Computed values

Experimentally, NbIr3 (Pm-3m) has a volume of 14.72 Å³/atom (diffraction). NbIr3 (R-3m) was studied in HSE, where its volume equals 14.6 Å³/atom.
Within r²SCAN+rVV10, C₁₆H₁₄ (P2₁) is found to have an electron mass (along b) of 1.4 m_e and an electron mass (along a) of 2.8 m_e.
Within r²SCAN, Ca2Mg2Cu (Cmc21) is found to have a plasma frequency of 3.81 eV, a rms Fermi velocity of 5.18 ×10⁵ m/s, a resistivity times mean free path of 19.0 ×10⁻¹⁶ Ω m², a lowest plasma frequency of 3.03 eV, a highest plasma frequency of 4.36 eV and a resistivity times mean free path along best axis of 14.6 ×10⁻¹⁶ Ω m².
CrIrCoSn (F4̄3m) was studied in PBEsol+DMFT, where its largest lasting moment of a d shell in the paramagnet equals 3.497 μB and its largest instantaneous moment of a d shell equals 3.726 μB.
N-type carriers in tetragonal perovskite SrTaO₂N was studied in r²SCAN + spin-orbit coupling (remark: The undoped crystal's own electrons and holes change the coefficient by 10 μV/K or more up to 10¹⁸ per cm³ at 900 K, and the second set's often at heavier doping and lower temperature too. Those values hang on the gap, and on giving electrons and holes the same relaxation time. r2SCAN usually makes a gap too narrow. HSE06 gives these bands a gap of 1.94 eV), where its Seebeck coefficient at 900 K (doping 1e+18 per cm³) equals -681 μV/K, its Seebeck coefficient at 900 K (doping 1e+19 per cm³) equals -508 μV/K, its Seebeck coefficient at 900 K (doping 1e+20 per cm³) equals -314 μV/K and its Seebeck coefficient at 900 K (doping 1e+21 per cm³) equals -134 μV/K.
CeNiBiH₂ (P6₃/mmc) was studied in r²SCAN, where its volume equals 15.1 Å³/atom.
the AlN(0001)/YCo₅ interface was studied in r²SCAN with HSE06 band edges (remark: this method failed its lab check), where its electron barrier equals 2.67 eV and its hole barrier equals 2.93 eV.
SiSe₂ (P2₁/c) was studied in HSE, where its theoretical layer band gap equals 3.30 eV.
Ba₂SrBi₂ (P3̄m1) (300 K) was studied in r²SCAN+rVV10, where its median free path (heat carriers) equals 19 nm, its median speed (heat carriers) equals 1.5 km/s and its median lifetime (heat carriers) equals 12 ps.
Co₂NiAg₃ (P3m1) was studied in MACE-MPA-0 (machine-learned potential) (remark: without LO-TO splitting), where its highest zone-center phonon frequency equals 233 cm-1.
Within r²SCAN, CaLa₂Pt₉ (R3̄m) is found to have a states at the Fermi level per eV per atom of its element (Ca 3d) of 0.19, a states at the Fermi level per eV per atom of its element (La 5d) of 0.33, a states at the Fermi level per eV per atom of its element (La 4f) of 0.052 and a states at the Fermi level per eV per atom of its element (Pt 5d) of 0.71.
ThNI (P4/nmm) was studied in r²SCAN and r²SCAN+rVV10, where its electronic permittivity equals 5.70, its ionic permittivity equals 11.0, its refractive index equals 2.39, its birefringence equals 0.256, its reflectance below the gap equals 0.168 and its electronic polarisability equals 11.4 Å³ per formula unit.
CaAg5In2 (Immm) was studied in r²SCAN, where its mean Bader charge (Ca) equals 1.42 e, its mean Bader charge (Ag) equals -0.33 e and its mean Bader charge (In) equals 0.13 e.
CoW(PO₄)₂ (P2₁/m) was studied in r²SCAN+U, where its mean electron effective mass equals 2.80 m_e.
Within PET-OMat-S (machine-learned potential), Ir₃Ge₂ (P3̄m1) is found to have an elastic constant C44 of 89.12 GPa, a highest zone-centre vibration of the computed cell of 249.7 cm⁻¹, a Poisson's ratio (Hill average) of 0.352, a longitudinal speed of sound in a polycrystal of 4.393 km/s, a transverse speed of sound in a polycrystal of 2.099 km/s and an elastic Debye temperature of 280.6 K.
Y₈Bi₃AsTe₄ (R3̄m) was studied in r²SCAN+rVV10, where its states at the Fermi level per eV per atom of its element (Te 5p) equals 0.079.
Pt₄In₃Tl (Fmmm) was studied in GGA-PBEsol (remark: without LO-TO splitting), where its highest zone-center phonon frequency equals 173 cm-1.
Positive charge carriers (holes) in Cs₃ZnCl₅ (I4/mcm) was studied in HSE06 + spin-orbit coupling (remark: The holes are so heavy that they may hop rather than move in bands, which the calculation assumes), where its Seebeck coefficient at 600 K (doping 1e+18 per cm³) equals 801 μV/K, its Seebeck coefficient at 600 K (doping 1e+19 per cm³) equals 602 μV/K, its Seebeck coefficient at 600 K (doping 1e+20 per cm³) equals 404 μV/K and its Seebeck coefficient at 600 K (doping 1e+21 per cm³) equals 202 μV/K.
Within r²SCAN with HSE06 band edges, O on F's site in BaZnGaF7 (P21/c) (site 4e at 0.02 0.52 0.73, in the growth that favours it most) is found to have a formation energy with Fermi level at valence band top (charge +1) of 0.63 eV, a formation energy with Fermi level at valence band top (charge 0) of 1.98 eV and a formation energy with Fermi level at valence band top (charge -1) of 5.12 eV.
Mg₄IrPt₃ (P4/mmm) was studied in r²SCAN, where its reflectance (450 nm) equals 60 %, its reflectance (550 nm) equals 67 %, its reflectance (633 nm) equals 71 % and its reflectance (650 nm) equals 71 %.
Within r²SCAN+rVV10, TlRuBrCl₆ (P1) is found to have a theoretical least direct gap of 0.52 eV and a theoretical band gap with spin-orbit coupling of 0.43 eV.
Sr₄Pd₅P₅ (Cmcm) was studied in r²SCAN, where its interband ε2 (0.5 eV) equals 40, its interband ε2 (0.75 eV) equals 23, its interband ε2 (1 eV) equals 15, its interband ε2 (1.25 eV) equals 12, its interband ε2 (1.5 eV) equals 10 and its interband ε2 (2 eV) equals 8.6.
C₄O₂Se₄ (P2₁/c) (under 6 GPa pressure) was studied in DD-RSH-CAM+SOC, where its theoretical band gap equals 3.56 eV.
hexagonal Zr(0001)/tetragonal SnO(001) was studied in r²SCAN+rVV10 (remark: this method failed a lab check: work of separation), where its work of separation equals 1.57 J/m².